Simulation summary

Calculations on CaLa2O4 [Pnma] with r²SCAN yield a band gap pressure coefficient of -31.3 meV/GPa, a calculated dE_g/d ln V of 3.01 eV and a K of 95.9 GPa.
With scattering in proportion to the density of states in r2SCAN with spin-orbit coupling, we obtain for CsCuPTeSe2 [No. 14] (temperature: 300, doping: 20) a thermopower at 300 K for electron doping of 10²⁰ cm⁻³ in the DOS scattering model of -99 μV/K and a thermopower at p = 10²⁰ cm⁻³ and T = 300 K with a scattering rate proportional to the density of states of 91 μV/K.
Calculations on ordered Sr0.2Ca0.8Pd [No. 123] with r²SCAN yield a N(EF) of 0.33 per eV per atom.
Calculations on V_O in yttrium aluminum oxide (Y4Al4O11) [No. 1] (position 1a, x/a = 0.22, y/b = 0.84, z/c = 0.71) with DD-RSH-CAM (remark: The perfect crystal gains by a distortion that a defect or a carrier set off in another calculation, so it is probably unstable at 0 K, and these numbers are for the undistorted form) yield a (+2/+1) charge transition level above the VBM of 0.45 eV, a (+2/+1) charge transition level below the CBM of 2.98 eV, a (+1/0) charge transition level above the VBM of 0.80 eV, a (+1/0) charge transition level below the CBM of 2.63 eV, a (0/−1) charge transition level above the VBM of 2.55 eV and a (0/−1) charge transition level below the CBM of 0.89 eV.
Calculations on Y3Fe4CmO12 [No. 6] with r2SCAN+U shifted to the HSE06 gap yield a direct absorption onset at α = 1 μm⁻¹ of 3.71 eV, a calculated absorption onset energy minus bandgap of 0.07 eV, a direct absorption onset at α = 10 μm⁻¹ of 3.93 eV, a direct contribution to the absorption coefficient at 589 nm of 0.00 per μm and an ideal solar cell efficiency for a 0.5 μm thick absorber with direct absorption only of 0.6 %.
Calculations on PdNb2S4Se2 [No. 12] with vdW-DF3-opt2 yield a ΔHf of -0.91 eV per atom.
Calculations on silver tantalum fluoride (AgTa2F12) [No. 2] with r2SCAN+rVV10 yield a volume per atom of 13.9 Å³ per atom. As measured, it has a volume of 14.84 Å³/atom (diffraction).
Calculations on silver magnesium gallium selenide (AgMg2GaSe4) [No. 121] with r2SCAN+rVV10 shifted to the HSE06 gap yield a long-wavelength refractive index of 2.34, an electronic dielectric constant of 5.46, a real part of the complex refractive index at 589 nm of 2.50, a Δn(λ → ∞) of 0.042, a birefringence at 589 nm of 0.051 and a direct absorption onset at α = 1 μm⁻¹ of 2.63 eV.
Calculations on Fe3Pd6Au [P21/m] with r²SCAN yield a N(EF) of 0.52 per eV per atom.
With r2SCAN+rVV10, we obtain for TlTeH [No. 2] ((100) in-plane biaxial strain of +1.6%, no out-of-plane cell relaxation) (remark: doubtful: the result may have an error that comes from the set-up or the analysis) a lowest zone-centre optic mode frequency (negative when imaginary) of -103.4 cm⁻¹.
With r²SCAN, we obtain for ScAu2In intermetallic [No. 123] a ΔHf of -0.62 eV per atom.
Calculations on tin niobium chloride (Sn2NbCl8) [No. 12] with r2SCAN+rVV10 yield a distance to the convex hull of 44 meV/atom, an E_coh per atom of 3.56 eV per atom, a mass density of 3.33 g/cc and a heat of formation with spin-orbit effects included of -1.351 eV per atom.
Calculations on Cu2ZnSiSe2Te2 [No. 5] with r²SCAN (remark: without LO-TO splitting) yield an ω_max(Γ) of 379 cm⁻¹.
With r2SCAN with HSE06 band edges, we obtain for Ti_Te in CaTiTeO6 [No. 149] (remark: further charges may be stable) a ZPL of the conduction-band-to-defect transition (initial charge state -1) of 2.36 eV, a relaxation energy for electron capture in charge state -1 of 1.19 eV, an avg. phonon energy (e⁻ capture at q = -1) of 56 meV, a lower limit on the Huang–Rhys factor for electron capture by a center of charge -1 of 21.1, a classical barrier for nonradiative electron capture in the -1 charge state of 0.29 eV and a luminescence peak if a centre of charge -1 captures an electron radiatively of 1.17 eV.
With r²SCAN, we obtain for sodium thallium calcium oxide (Na3Tl2CaO6) [No. 12] a D(EF) with spin-orbit interaction of 0.38 per eV per atom.
With r²SCAN, we obtain for calcium palladium platinum arsenide (Ca2Pd3PtAs4) [No. 115] a plasma frequency ωp of 4.16 eV, an rms Fermi velocity ⟨v_F²⟩^(1/2) of 5.73 ×10⁵ m/s, a ρ0 × λ of 17.6 ×10⁻¹⁶ Ω m², a minimum plasma energy ħω_p of 3.14 eV, an ωp,max of 4.58 eV and a ρ × λ (best axis) of 14.3 ×10⁻¹⁶ Ω m².
Calculations on langbeinite-type K2Zn2Be3F12 with r²SCAN yield a volume per atom of 12.8 Å³ per atom. Experimentally, it has a volume of 12.89 Å³/atom (diffraction).
Calculations on Hf3SSe2Te3 [No. 156] with MS-B86bl (remark: doubtful: it includes the strain energy of another functional's geometry) yield a ΔHf of -1.09 eV per atom.
Calculations on sodium holmium chloride (Na3HoCl6) [No. 14] with r2SCAN+rVV10 yield a one-dimensional r.m.s. amplitude of vibration of sodium atoms at 298 K of 0.188 Å, a one-dimensional r.m.s. amplitude of vibration of holmium atoms at 298 K of 0.123 Å and a one-dimensional r.m.s. amplitude of vibration of chlorine atoms at 298 K of 0.165 Å.
With HSE06+BSE, we obtain for K6F4BrCl [No. 12] an exciton binding energy (lowest direct state) of 1.362 eV, an E_opt (first bright exciton) of 4.889 eV and a refractive index at 589 nm including excitonic effects of 1.591.
Calculations on Zr2Pt2Zn3 intermetallic [No. 12] with r²SCAN yield a small-sphere absorption in water over the 400–700 nm range of 17 μm²/μm³ and a small-sphere absorption in water over the 700–1350 nm range of 5.4 μm²/μm³.
Calculations on Rb3TlF6 [I4/mmm] with r²SCAN (remark: has imaginary modes; without LO-TO splitting) yield an ω_max(Γ) of 493 cm⁻¹.
With r²SCAN, we obtain for chromium nitride (Cr3N2) [No. 139] a μ0M of 0.48 T and a spin polarization P at the Fermi energy of -26 %.
Calculations on CsK2OsO4 [I-4m2] with r²SCAN yield an effective mass of holes in the a–b plane of 35 mₑ and a hole mass parallel to the c-axis of 40 mₑ.
Calculations on GdCuO2 [R-3m] with HSE06 yield a ΔHf of -2.42 eV per atom.
Calculations on Cd2AsCl [No. 160] with PBEsol yield a volume per atom of 28.8 Å³ per atom.
Calculations on SrMnCl4 [P2/m] (on the lattice of CaMnCl4) with PBEsol+DMFT yield a largest long-lived d-shell local moment in the paramagnetic state of 4.869 μB and a max. instantaneous d moment of 4.882 μB.
With r2SCAN+rVV10, we obtain for Er3CuSiS7 [No. 173] (remark: 4f moments left out) a magnetic moment per atom of 0.00 μ_B/atom.
With r²SCAN, we obtain for ordered Cd0.25Zn0.75Se [No. 215] a Cd phonon band center of 106 cm⁻¹, a Zn phonon band center of 141 cm⁻¹ and a Se phonon band center of 157 cm⁻¹.
With r²SCAN, we obtain for ScHf intermetallic [No. 59] an unscreened Drude plasma energy of 3.20 eV, a minimum principal-axis bare plasma energy ħω_p,min of 2.92 eV, a first (lowest) plasmon energy of 8.37 eV, a solar-weighted absorptance of an optically thick sample of 45 %, a daylight transmission at 10 nm thickness of 21 % and a hyperbolic bandwidth of 0.00 eV.
With r2SCAN+rVV10, we obtain for 1L-WSe2 on a PtTe electrode an unrelaxed work of adhesion of 0.329 J/m², an interfacial spacing of 3.48 Å, a work function Φ of the contact of 4.79 eV and a ΔE_vac on adding the sheet of -0.0492 eV.
Calculations on Ba6BiB3S12 [P21/c] (on the r2SCAN+rVV10 structure) with mBJ yield a calculated direct gap Eg^dir of 3.27 eV.